First-principles data

Formula & Space group & System & Method & Result & experiment \\
\hline
DyPtGa & Pnma & - & a learned potential, quasi-harmonic to first order, at constant pressure, on a structure that the potential relaxed and DFT didn't & heat capacity at constant pressure at 300 K by a learned potential 73.8 J/(mol K) & - \\
RuIr & #123 & - & DFT (PBEsol) & mean coefficient of linear thermal expansion at T = 300 K 6.476 ppm/°C; thermodynamic Grüneisen parameter γth at 300 K 2.461; Cp at 300 K 49.18 J/(mol K); entropy at 298.15 K 64.36 J/(mol K) & - \\
ThV2O7 & R-3m & - & PBEsol, harmonic & ratio of upper to lower edge frequency of the lowest phonon band gap (PBEsol, 1 if no gap) 1.04; E_ZPE from PBEsol phonons 66.9 meV per atom; vibrational entropy at 298 K (PBEsol) 248 J/(mol K); PBEsol harmonic phonon heat capacity CV at 298 K 189 J/(mol K) & - \\
LuOs3B2 & #191 & temperature: 300 & self-consistent phonons (a learned potential corrected by r²SCAN, on DFT's structure as the potential relaxed it when warm) & vibrational entropy at 300 K by SCPH in a potential corrected to r2SCAN 182.4 J/(mol K); lattice anharmonicity σ at 300 K (SCPH with an r²SCAN-corrected force field, zero-point effects omitted) 0.23 & - \\
KAuS2 & #127 & element: K & PBEsol, harmonic & ratio of upper to lower edge frequency of the lowest phonon band gap (PBEsol, 1 if no gap) 1.33; E_ZPE from PBEsol phonons 32.5 meV per atom; vibrational entropy at 298 K (PBEsol) 144.0 J/(mol K); phonon band centre of the K sublattice (DFT-PBEsol) 102 cm^-1; mean force constant of K (PBEsol) 25 N/m; DFT-PBEsol per-axis ⟨u²⟩^(1/2) of K at T = 0 K 0.0677 Å & - \\
ordered HgTe0.25S0.75 & #215 & - & DFT (PBEsol) & mean coefficient of linear thermal expansion at T = 300 K 3.151 ppm/°C; thermodynamic Grüneisen parameter γth at 300 K 0.358; Cp at 300 K 47.68 J/(mol K); entropy at 298.15 K 93.58 J/(mol K) & - \\
rock-salt lithium fluoride (LiF) & - & - & DFT (PBE) & mean coefficient of linear thermal expansion at T = 300 K 36.03 ppm/°C; thermodynamic Grüneisen parameter γth at 300 K 1.787; Cp at 300 K 43.70 J/(mol K); entropy at 298.15 K 37.94 J/(mol K) & linear thermal expansion coefficient = 34.1 10⁻⁶/K (powder, 303 K, X-ray diffraction), Grüneisen parameter = 1.603 (rock salt, single crystal, 298 K, from expansion, bulk modulus and heat capacity), heat capacity = 39.9 J/(mol K) (271.7 K), standard entropy = 8.6 cal/(mol K) (298 K) \\
LaZn & #221 & - & DFT (PBEsol) & mean coefficient of linear thermal expansion at T = 300 K 11.28 ppm/°C; thermodynamic Grüneisen parameter γth at 300 K 1.082; Cp at 300 K 50.94 J/(mol K); entropy at 298.15 K 95.94 J/(mol K) & - \\
CuAl3 & #221 & - & DFT (PBEsol) & lowest optical phonon frequency at Γ (imaginary shown as negative) 114.3 cm^-1; mean coefficient of linear thermal expansion at T = 300 K 20.92 ppm/°C; thermodynamic Grüneisen parameter γth at 300 K 2.426; Cp at 300 K 96.80 J/(mol K); entropy at 298.15 K 124.48 J/(mol K) & - \\
Ga3P2N & #156 & - & PET-OMAD-S (machine-learned potential) & entropy at 298.15 K 150.66 J/(mol K) & - \\
rock-salt barium monoxide (BaO) & #225 & at 1.5 GPa & DFT (PBEsol) & mean coefficient of linear thermal expansion at T = 300 K 12.44 ppm/°C; thermodynamic Grüneisen parameter γth at 300 K 1.653; Cp at 300 K 47.84 J/(mol K); entropy at 298.15 K 72.18 J/(mol K) & BaO (Fm-3m) at ambient pressure: linear thermal expansion coefficient = 17.8 10⁻⁶/K (mean), heat capacity = 47.78 J/(mol K), standard entropy = 70.4 J/(mol K) (298 K); BaO (rock salt, Fm-3m) at ambient pressure: Grüneisen parameter = 1.598 (296 K) \\
rock-salt tin arsenide (SnAs) & #225 & - & PET-OMAD-S (machine-learned potential) & mean coefficient of linear thermal expansion at T = 300 K 18.35 ppm/°C; thermodynamic Grüneisen parameter γth at 300 K 2.193; Cp at 300 K 50.54 J/(mol K); entropy at 298.15 K 88.02 J/(mol K) & - \\
ZrNbC2 & P4/mmm & - & DFT (PBEsol) & mean coefficient of linear thermal expansion at T = 300 K 5.874 ppm/°C; thermodynamic Grüneisen parameter γth at 300 K 1.845; Cp at 300 K 75.84 J/(mol K); entropy at 298.15 K 67.88 J/(mol K) & - \\
zinc-blende cadmium(II) sulfide (CdS) & #216 & at 2 GPa & DFT (PBEsol) & thermodynamic Grüneisen parameter γth at 300 K 0.136; Cp at 300 K 45.96 J/(mol K); entropy at 298.15 K 72.26 J/(mol K) & CdS (P63mc) at ambient pressure: Grüneisen parameter = 0.61 (298 K); CdS (wurtzite, P63mc) at ambient pressure: heat capacity = 47.4 J/(mol K) (298 K), standard entropy = 71 J/(mol K) (298 K) \\
CaCu4P2 & #136 & - & a learned potential, quasi-harmonic to first order, at constant pressure, on a structure that the potential relaxed and DFT didn't & heat capacity at constant pressure at 300 K by a learned potential 166.6 J/(mol K) & - \\
Al6P5N & P31m & - & DFT (PBEsol) & average ε∞ 8.447; mean coefficient of linear thermal expansion at T = 300 K 2.889 ppm/°C; thermodynamic Grüneisen parameter γth at 300 K 0.472; Cp at 300 K 240.1 J/(mol K); entropy at 298.15 K 237.8 J/(mol K); orientationally averaged refractive index in the long-wavelength limit 2.906 & - \\